compound  symmetry  case  experiment  method  remark  result
LiPrS2O8  P2_1/c, no. 14  -  -  r²SCAN  -  zz component of the Li electric-field-gradient tensor in its principal axis system -0.088 ×10²¹ V/m²; EFG asymmetry parameter η at the Li site 0.97; absolute value of eQV_zz/h at the lithium nucleus 0.085 MHz; max. NQR freq. (Li) 0.049 MHz
K2Mn3As3O12  C2/c, no. 15  -  -  r2SCAN+U  -  average Bader volume of K 17.5 Å^3; average Bader volume of Mn 9.7 Å^3; average Bader volume of As 7.6 Å^3; average Bader volume of O 14.4 Å^3
Sn2ReMoS8  P-6m2, no. 187  W_Mo, 1 in every 4 substituted  -  r2SCAN+D3(BJ)  -  mean distance between the dopant and its 6 nearest neighbours 2.449 angstrom; lattice volume change on a per-atom basis -0.010 %
Zn3AuAg  Cmcm, no. 63  -  -  r²SCAN  -  CIELAB lightness 88; CIE 1976 a* coordinate 0.00; CIELAB b* -1; C* value in CIELAB color space 1
SiC  -  As migration by the vacancy mechanism, 3C, on Si's site, paired with a vacancy of Si, charge 0, unpaired electrons: 1  -  r²SCAN  this method missed its lab check  E_mig for diffusion in three dimensions 4.34 eV
CeLi3As2  P-3m1, no. 164  -  -  r²SCAN  -  largest magnetic moment from the spin density integrated over an atomic sphere 1.02 μB
YPtAl4Ge2  R-3m  -  -  r²SCAN  -  shear elastic modulus 59.6 GPa; Young's modulus of elasticity 148 GPa; transverse contraction ratio 0.24; density 5.73 g/cm3; bulk modulus (K) 95.6 GPa; A_U 0.20
Ru2HoBa3O9  P6_3/mmc, no. 194  -  -  r2SCAN shifted to the HSE06 gap  -  real part of the refractive index at 589 nm with the electric field perpendicular to c 2.03; c-axis refractive index at 589 nm 2.83
AuPd2Zr2  Cmcm, no. 63  -  -  r²SCAN  -  stiffness coefficient c11 220 GPa; stiffness coefficient c12 116 GPa; stiffness coefficient c13 110 GPa; stiffness coefficient c22 241 GPa; stiffness coefficient c23 106 GPa; stiffness coefficient c33 226 GPa
InAl2Cu4BS8  C2, no. 5  +1% isotropic strain within the (001) plane  -  TM  -  electron band mass 0.22 m_0
tetragonal Pb2CsBr5  -  -  -  r2SCAN+rVV10  -  band center ε_4p − E_VBM of occupied Br states -1.27 eV
ZnIrFe  Imm2, no. 44  -  -  r²SCAN  -  zz component of the Fe electric-field-gradient tensor in its principal axis system 1.64 ×10²¹ V/m²; zz component of the Zn electric-field-gradient tensor in its principal axis system 3.03 ×10²¹ V/m²; EFG asymmetry parameter η at the Zn site 0.18; absolute value of eQV_zz/h at the zinc nucleus 8.94 MHz; max. NQR freq. (Zn) 2.66 MHz
Ir4WV3  Pmmm, no. 47  -  -  r²SCAN  -  formation enthalpy -0.5 eV/atom
V0.5Ti0.5Al3  I4/mmm, no. 139  randomly mixed alloy  -  r²SCAN  -  cell volume per atom 15 Å³ per atom
Pd8Sc  I4/mmm, no. 139  -  -  r²SCAN  -  first-neighbor distance r(Pd–Pd) 2.78 angstrom; minimum scandium–palladium bond distance d_min 2.78 angstrom
Bi2Co2NbSc  Pmn2_1, no. 31  calculated at 300 K  -  r²SCAN  -  a-axis lattice thermal conductivity of a single 100 nm grain 6.3 W m-1 K-1; lattice thermal conductivity κ_L of an individual 100 nm crystallite along the b axis 5.5 W m-1 K-1; κ_L ∥ c (within one 100 nm grain) 7.2 W m-1 K-1
K3Cu3Nb2Se8  C2/c  -  -  r2SCAN+rVV10  -  average Bader volume of K 22.5 Å^3; average Bader volume of Cu 14.8 Å^3; average Bader volume of Nb 15.0 Å^3; average Bader volume of Se 35.8 Å^3
Hg2PBrCl  C2/m, no. 12  V_Cl  -  HSE  -  ε(1+/1-) − E_v 1.87 eV; E_c − ε(1+/1-) 0.26 eV
Pt2CoCr  I4/mmm, no. 139  -  -  r²SCAN  -  n(Cr 3d) per atom summed over filled states 5.0; centre of gravity of the occupied Cr 3d states with respect to the Fermi energy -2.18 eV; n(Co 3d) per atom summed over filled states 7.6; centre of gravity of the occupied Co 3d states with respect to the Fermi energy -2.56 eV; n(Pt 5d) per atom summed over filled states 9.0; centre of gravity of the occupied Pt 5d states with respect to the Fermi energy -3.91 eV
Fe4O5  Cmcm, no. 63  -  volume 9.94 Å³/atom (diffraction)  BLYP  -  cell volume per atom 10 Å³ per atom
RbNb(AsO4)2  C2/m  -  -  r²SCAN  -  slope of E_g versus pressure -82.4 meV/GPa; computed band gap volume deformation potential 1.62 eV; computed hydrostatic deformation potential of the lowest direct gap (dE/d ln V) 1.48 eV; bulk modulus (K) 19.7 GPa
Pt2PdCa3  Cmmm, no. 65  -  -  r²SCAN  -  unscreened Drude plasma frequency ħω_p 3.80 eV; lowest bare plasma energy over all polarisations 3.54 eV; lowest plasmon frequency 10.30 eV; Q_LSP (−ε′/ε″) at 633 nm 1.1; α_s (opaque sample) 32 %; daylight transmission at 10 nm thickness 38 %
Fe2Ba3O6  Cmce, no. 64  double counting: fixed, bands: pbesol, kelvin: 600  -  PBEsol+DMFT at 600 K with a fixed double counting  -  relative DMFT spectral weight of the magnetic ions at the poorer gap edge (taken as 0 for no gap or a gap set by a wide band) 31 %
Mn3Pb2Se3Br4  C2/m, no. 12  -  -  r2SCAN+U+rVV10  -  maximum local magnetic moment 4.50 μB; magnetization 0.00 T; FM stabilisation energy against the most favourable competing order -20 meV per magnetic atom
In2BaP2  P6_3/mmc, no. 194  (10-11) surface, terminated by half a layer of BaIn2 over In  -  r2SCAN+rVV10  -  computed surface gap 0.00 eV
La2Au7Al3  P2/m  -  -  r²SCAN  -  CIELAB lightness 79; CIE 1976 a* coordinate -2; CIELAB b* 13; C* value in CIELAB color space 13
Al2MnBeO6  P2_1/c, no. 14  -  -  HSE  -  formation enthalpy -2.6 eV/atom
Ta2Ge  I4/mmm, no. 139  -  -  HSE  -  formation enthalpy -0.2 eV/atom
antifluorite K2Se  -  calculated at 300 K  -  r2SCAN+rVV10  -  cubic force at classical thermal amplitudes (% of harmonic) 28; percentage contribution of four-phonon processes to the scattering of heat-carrying phonons 16; 100 × κ_C/(κ_P + κ_C) 2
Ba2K2OTe2  I4/mmm, no. 139  -  -  G₀W₀@HSE06  -  min. E_g^dir (G0W0, HSE06 start) 4.44 eV; smallest vertical gap relative to the band gap E_g, both from HSE06-based G₀W₀ 0.14 eV
CeZnIn  P63/mmc  (10-10) surface, ending in ZnIn over 2 Ce  -  r²SCAN  -  specific surface energy 1.4 J/m^2
Zn2CoY  Cmcm, no. 63  -  -  r²SCAN  metallic, and in good metals electrons carry most of the heat  bulk-to-shear modulus ratio 2.12; compressional wave velocity 4.33 km/s; shear sound velocity 2.33 km/s; mean sound velocity v_m 2.60 km/s; T_Debye 301 K; κ_min 0.75 W m-1 K-1